Simulation summary

With HSE06, we obtain for Al₃N₂As [Cmc2₁] (+2.25% isotropic strain within the (001) plane) a mean atomic volume of 13.8 Å³/atom.

Calculations on AgAlTi₂O₆ [C2/m] with r2SCAN yield a mean atomic volume of 10.9 Å³/atom.

Calculations on Eu₂(CN₂)Br₂ [C2/m] with r2SCAN yield a mean atomic volume of 22.3 Å³/atom.

With r2SCAN, we obtain for Hf₃Pt₂CuZn₃ [P6̄2m] a mean atomic volume of 16.6 Å³/atom.

With HSEsol+SOC, we obtain for La3Hg2Sn4 [C2/m] a mean atomic volume of 28.1 Å³/atom.

With MACE-MPA-0 (machine-learned potential), we obtain for titanium orthosilicate [F4̄3m] (+3% isotropic strain within the (001) plane) a mean atomic volume of 21.1 Å³/atom.

With r2SCAN, we obtain for LiNbWO₆ [R3] a mean atomic volume of 11.7 Å³/atom. Experimentally, LiNbWO6 (P-421m) has a volume of 11.29 Å³/atom (diffraction).

Calculations on YAgCr₂O₈ [I4̄] with r2SCAN yield a mean atomic volume of 12.0 Å³/atom.

Calculations on HfPt₃S₈ [P3̄m1] (-3% isotropic strain within the (0001) plane) with rVV10 yield a mean atomic volume of 19.7 Å³/atom.

With r2SCAN, we obtain for LaYGe₂ [Amm2] a mean atomic volume of 25.0 Å³/atom.

Calculations on BaIn₂Ga₂ [I4/mmm] (at 6 gigapascals) with HSEsol+SOC yield a mean atomic volume of 22.7 Å³/atom.

With r2SCAN+rVV10, we obtain for Fe₂Co₄AlGaC₂ [I4/mmm] a mean atomic volume of 10.5 Å³/atom.

Calculations on MgZnS₂ [I4̄2d] with PET-MAD-S 1.6 (machine-learned potential) yield a mean atomic volume of 21.1 Å³/atom.

Calculations on Sc₃RuPd₂ [P4/mmm] with r2SCAN yield a mean atomic volume of 17.4 Å³/atom.

Calculations on K2NiF4-type Ba₂ZrO₄ (-1% axial strain in the [100] direction) with r2SCAN yield a mean atomic volume of 16.9 Å³/atom. Experimentally, unstrained Ba2ZrO4 (I4/mmm) has a volume of 17.16 Å³/atom (diffraction).

With r2SCAN+rVV10, we obtain for LaBiZnO₄ [Pca2₁] a mean atomic volume of 15.3 Å³/atom.

Calculations on La₂Rh₄IrSb₃ [P4̄m2] with r2SCAN yield a mean atomic volume of 21.0 Å³/atom.

Calculations on Mg₂Hg₄Se₅S [Cm] (-0.75% isotropic strain within the (100) plane) with HSE06 yield a mean atomic volume of 27.5 Å³/atom.

With PBEsol, we obtain for Ti₂AlC MAX phase a mean atomic volume of 13.6 Å³/atom.

With PBEsol, we obtain for Cd₅Se₄Te [I4/mmm] a mean atomic volume of 23.3 Å³/atom.

With rSCAN, we obtain for Ir2AuZn3 [P4/mmm] a mean atomic volume of 14.2 Å³/atom.

With MACE-MPA-0 (machine-learned potential), we obtain for CaSnP2O8 [C2/m] a mean atomic volume of 13.3 Å³/atom.

Calculations on barium orthoborate [R3̄c] with r2SCAN yield a mean atomic volume of 16.1 Å³/atom.

Calculations on Li₂BaCaP₂ [P3̄m1] with r2SCAN yield a mean atomic volume of 22.1 Å³/atom.

Calculations on Mn3Ni [I4/mmm] with r2SCAN yield a mean atomic volume of 13.3 Å³/atom.

With r2SCAN, we obtain for HfTa3Ni2 [Fmm2] a mean atomic volume of 15.9 Å³/atom.

With r2SCAN+D4, we obtain for SbSiAsO₆ [P312] a mean atomic volume of 10.8 Å³/atom.

Calculations on Ti₅MoRu₄ [P4/mmm] with r2SCAN yield a mean atomic volume of 14.7 Å³/atom.

Calculations on Ba₆Se₃TeS₂ [C2/m] (-1% isotropic strain within the (001) plane) with PBEsol yield a mean atomic volume of 34.6 Å³/atom.

With PBEsol, we obtain for Na₂CuBi [Cmcm] a mean atomic volume of 25.1 Å³/atom.

Calculations on a random alloy of Ni2Hf0.5Ta0.5Al [Fm-3m] with r2SCAN yield a mean atomic volume of 13.4 Å³/atom.

Calculations on Mg₂Pd₃Sn [C2/m] with PET-OMAD-S (machine-learned potential) yield a mean atomic volume of 16.1 Å³/atom.